Calculations on NiAgF$_3$ (Pnma) with r2SCAN+U yield a volume of 12.2 Å³/atom.

With r2SCAN+U, we obtain for K2PbNpCl8 (P2/m) an E$_{form}$ of -1.95 eV/atom.

With HSE, we obtain for Re$_3$InN$_6$ (P$\bar{6}$2m) a calculated bandgap energy of 0.33 eV.

Calculations on KZnSb (P-6m2) with HSE yield a high-frequency dielectric constant of 8.36, a real part of the refractive index of 2.89, a linear birefringence of 1.156, a normal-incidence reflectivity from ε$_∞$ of 0.236 and an electronic polarizability α$_e$ of 15.7 Å³ per formula unit.

With GW (G0W0 from r2SCAN), we obtain for tetragonal NbLaO$_4$ a calculated minimum direct band gap of 6.41 eV, a VBM quasiparticle weight Z of 0.76, a CBM quasiparticle weight Z of 0.80, a calculated energy gap including spin-orbit interaction of 6.41 eV and a calculated lowest direct energy gap with spin–orbit effects of 6.41 eV. In the lab, NbLaO4 (monoclinic fergusonite, C2/c) shows a band gap of 4.35 eV (powder, UV-vis diffuse reflectance).

With HSE, we obtain for Al3(As4O6)(AsO4)3 (P-43n) a calculated minimum direct band gap of 5.27 eV and a calculated energy gap including spin-orbit interaction of 5.21 eV.

With r2SCAN+DMFT at 600 K with a fixed double counting, we obtain for Er2CoAl3 (P63/mmc) (remark: 4f levels left out) a magnetic-ion contribution to the states at the poorer edge of the DMFT gap (0 if there is no gap or a wide band sets it) of 0.00 %.

With r2SCAN+rVV10, we obtain for a film of gold (001) on cobalt disilicide (110) a W$_{sep}$ of 2.79 J/m^2, a W$_{ad}$ (capped at 2γ_metal) of 2.79 J/m^2, a contact angle of 0 degrees and a separation between the metal and substrate slabs of 2.01 Å.